Calculated properties

crystal; symmetry; method; bulk modulus B [GPa]; experiment
PdAsP; Cc, no. 9; r2SCAN meta-GGA; 103; -
corundum-type In2O3; R-3c; r2SCAN meta-GGA; 176; bulk modulus = 215.1 GPa (hexagonal)
Cs2MoO2S2; C2/c; r²SCAN+rVV10; 19; -
CuAl3O6; P-1, no. 2; r2SCAN meta-GGA; 240; -
MgVTeO6; P-31c, no. 163; r2SCAN meta-GGA; 128; -
LaSc4Pd5; P4/mmm, no. 123; r2SCAN meta-GGA; 109; -
BaMgTiSe4; P4/nbm, no. 125; DFT (PBEsol); 27; -
FeAgSn4; I4/mcm, no. 140; r2SCAN meta-GGA; 63; -
ZnBe2S3; Fdd2, no. 43; r2SCAN meta-GGA; 90; -
cubic CdTe; -; r²SCAN+rVV10; 42; bulk modulus = 42.4 GPa
Zn2SiS4; I-42m, no. 121; r2SCAN meta-GGA; 51; -
Y2In5Ga; Pbam, no. 55; r2SCAN meta-GGA; 62; -